Simulation summary

Calculations on hexagonal lanthana (P-3m1) (+3% uniaxial strain along [11-20], other dimensions held) with r2SCAN yield a lowest optical phonon frequency at Γ (imaginary shown as negative) of 97.77 1/cm, an average high-frequency dielectric constant of 4.435 and a direction-averaged n(0) of 2.106. In experiments on unstrained La2O3 (P-3m1), the electronic permittivity is 4 (refractive index squared) and the refractive index is 2.03 (at 589 nm). Calculations on CdI2-type platinum(IV) oxide with rVV10 yield a calculated bandgap of 1.21 eV. Experimentally, PtO2 (P-3m1) has a band gap of 1.8 eV (nanostructure, quoted from Jin et al.).